At the r2SCAN shifted to the HSE06 gap level, SrOHI (C2/m) shows a long-wavelength refractive index of 1.80, a clamped-ion dielectric permittivity ε(∞) of 3.25, a n(589 nm) of 1.84, a long-wavelength Δn of 0.022, a birefringence Δn at 589 nm of 0.024 and a νd of 29.
According to r2SCAN shifted to the HSE06 gap+SOC, YTlCs2Cl6 (P21/c) has a long-wavelength refractive index of 1.73, a clamped-ion dielectric permittivity ε(∞) of 3.00, a n(589 nm) of 1.77, a long-wavelength Δn of 0.010, a birefringence Δn at 589 nm of 0.011 and a νd of 31.
At the r2SCAN+U shifted to the HSE06 gap level, MnFeF5·2H2O (Imma) shows a long-wavelength refractive index of 1.55, a clamped-ion dielectric permittivity ε(∞) of 2.41, a n(589 nm) of 1.62, a long-wavelength Δn of 0.045, a birefringence Δn at 589 nm of 0.090 and a direct absorption onset at α = 1 μm⁻¹ of 2.67 eV.
At the r2SCAN shifted to the HSE06 gap level, SnNpNa2S4 (P2/m) shows a long-wavelength refractive index of 2.66, a clamped-ion dielectric permittivity ε(∞) of 7.09, a n(589 nm) of 2.67, a long-wavelength Δn of 0.533, a birefringence Δn at 589 nm of 0.320 and a direct absorption onset at α = 1 μm⁻¹ of 1.31 eV.
According to r2SCAN shifted to the HSE06 gap+SOC, BiSbSe3 (Pnma) has a long-wavelength refractive index of 3.99, a clamped-ion dielectric permittivity ε(∞) of 15.9, a n(589 nm) of 4.77, a long-wavelength Δn of 0.398, a birefringence Δn at 589 nm of 0.546 and a direct absorption onset at α = 1 μm⁻¹ of 1.05 eV.
At the r2SCAN shifted to the HSE06 gap level, triclinic WCuO4 (P-1) shows a long-wavelength refractive index of 2.25, a clamped-ion dielectric permittivity ε(∞) of 5.05, a n(589 nm) of 2.33, a long-wavelength Δn of 0.282, a birefringence Δn at 589 nm of 0.339 and a νd of 20. Measurements on WCuO4 (P-1) find an electronic permittivity of 4.5 (along c, fit to index dispersion from interference fringes).
According to r2SCAN+rVV10 shifted to the HSE06 gap, C18H16N2S2 (P21/c) has a long-wavelength refractive index of 1.88, a clamped-ion dielectric permittivity ε(∞) of 3.53, a n(589 nm) of 1.94, a long-wavelength Δn of 0.385, a birefringence Δn at 589 nm of 0.440 and a νd of 19.
At the r2SCAN+rVV10 shifted to the HSE06 gap level, PuGaNa2Br6 (R3) shows a long-wavelength refractive index of 1.83, a clamped-ion dielectric permittivity ε(∞) of 3.34, a n(589 nm) of 1.87, a long-wavelength Δn of 0.008, a birefringence Δn at 589 nm of 0.009 and a νd of 24.